First-principles data

Within PBEsol, rocksaline MgMoN2 (ε_biax = -1% in the (0001) plane) is found to have a lowest optical phonon frequency at Γ (imaginary shown as negative) of 125.1 1/cm, an average κL at 300 K of 61.69 W m-1 K-1, an in-plane (⊥ c) lattice thermal conductivity at 300 K of 76.62 W m-1 K-1, a lattice thermal conductivity κL along c at 300 K of 31.84 W m-1 K-1 and an average κL at 300 K (isotopically pure) of 77.00 W m-1 K-1.

Ca2ZnN2 (space group I4/mmm, No. 139) (at p = 16 GPa) was studied in PET-OMAD-S (machine-learned potential), where its lowest optical phonon frequency at Γ (imaginary shown as negative) equals 151.7 1/cm, its average κL at 300 K equals 17.93 W m-1 K-1, its in-plane (⊥ c) lattice thermal conductivity at 300 K equals 18.58 W m-1 K-1, its lattice thermal conductivity κL along c at 300 K equals 16.65 W m-1 K-1 and its average κL at 300 K (isotopically pure) equals 19.06 W m-1 K-1.

V2CN (space group P-6m2, No. 187) was studied in PET-OMat-S (machine-learned potential), where its lowest optical phonon frequency at Γ (imaginary shown as negative) equals 277.9 1/cm.

Within PBEsol, cubic AlAs (uniaxially strained by -3% along [111]) is found to have a lowest optical phonon frequency at Γ (imaginary shown as negative) of 357.7 1/cm, an average κL at 300 K of 71.78 W m-1 K-1, an in-plane (⊥ c) lattice thermal conductivity at 300 K of 73.53 W m-1 K-1, a lattice thermal conductivity κL along c at 300 K of 68.27 W m-1 K-1 and an average κL at 300 K (isotopically pure) of 71.78 W m-1 K-1. Measurements on unstrained AlAs (F-43m) find a thermal conductivity of 84 W/(m K) (bulk, approximate value) and a thermal conductivity of 98 W/(m K) (300 K).

Ta3VC2 (space group P3m1, No. 156) was studied in PBEsol, where its lowest optical phonon frequency at Γ (imaginary shown as negative) equals 73.88 1/cm, its phonon resistivity ρph perpendicular to c at T = 300 K equals 25.52 micro-ohm cm, its 300 K lattice-scattering resistivity along c equals 24.59 micro-ohm cm, its λ equals 0.165 and its conduction-electron mean free path at 300 K equals 13.69 nm.

hcp Y (space group P63/mmc, No. 194) was studied in PBE, where its lowest optical phonon frequency at Γ (imaginary shown as negative) equals 88.18 1/cm.

ordered Hf0.5Zr0.5Se2 (space group P-3m1, No. 164) (ε_biax = -1% in the (0001) plane) was studied in PBE+D3(BJ), where its lowest optical phonon frequency at Γ (imaginary shown as negative) equals 27.06 1/cm.

Within PBEsol, w-AlN (uniaxially strained by +1.5% along [1-100]) is found to have a lowest optical phonon frequency at Γ (imaginary shown as negative) of 235.2 1/cm, an average κL at 300 K of 292.8 W m-1 K-1, an in-plane (⊥ c) lattice thermal conductivity at 300 K of 304.1 W m-1 K-1, a lattice thermal conductivity κL along c at 300 K of 270.1 W m-1 K-1 and an average κL at 300 K (isotopically pure) of 293.1 W m-1 K-1. When unstrained AlN (P63mc) is measured, the thermal conductivity is 285 W/(m K) (295 K) and the thermal conductivity is 170 W/(m K) (manufacturer's data). When unstrained AlN (wurtzite, P63mc) is measured, the thermal conductivity is 180 W/(m K) (ceramic).

Within PBEsol, K2PdCl4 (space group P4/mmm) is found to have a lowest optical phonon frequency at Γ (imaginary shown as negative) of 77.74 1/cm, an average κL at 300 K of 0.597 W m-1 K-1, an in-plane (⊥ c) lattice thermal conductivity at 300 K of 0.612 W m-1 K-1, a lattice thermal conductivity κL along c at 300 K of 0.565 W m-1 K-1 and an average κL at 300 K (isotopically pure) of 0.599 W m-1 K-1.

VZr2CN2 (space group P3m1, No. 156) was studied in PET-OMAD-S (machine-learned potential), where its lowest optical phonon frequency at Γ (imaginary shown as negative) equals 144.3 1/cm.

Within PBEsol, Ta3HfC4 (space group I4/mmm, No. 139) is found to have a lowest optical phonon frequency at Γ (imaginary shown as negative) of 117.6 1/cm, a phonon resistivity ρph perpendicular to c at T = 300 K of 15.66 micro-ohm cm, a 300 K lattice-scattering resistivity along c of 20.52 micro-ohm cm, a λ of 0.648 and a conduction-electron mean free path at 300 K of 5.497 nm.

Within PBE, AgCoO2 (space group R-3m) (+4.5% shear strain between [0001] and [11-20]) is found to have a lowest optical phonon frequency at Γ (imaginary shown as negative) of 81.77 1/cm.

IrRhCu2 (space group P3m1, No. 156) was studied in PBEsol, where its lowest optical phonon frequency at Γ (imaginary shown as negative) equals 81.58 1/cm, its phonon resistivity ρph perpendicular to c at T = 300 K equals 11.98 micro-ohm cm, its 300 K lattice-scattering resistivity along c equals 12.84 micro-ohm cm, its λ equals 0.313 and its conduction-electron mean free path at 300 K equals 6.927 nm.

Within PET-MAD-S 1.6 (machine-learned potential), ordered WGe0.5Si0.5 (space group P-6m2, No. 187) is found to have a lowest optical phonon frequency at Γ (imaginary shown as negative) of 154.6 1/cm.

Within PBEsol, Ca2N (space group R-3m, No. 166) is found to have a lowest optical phonon frequency at Γ (imaginary shown as negative) of 170.8 1/cm.

Within PBE+D3(BJ), WSTe (space group P-3m1) (-2.25% biaxial strain in the (0001) plane) is found to have a lowest optical phonon frequency at Γ (imaginary shown as negative) of 29.37 1/cm.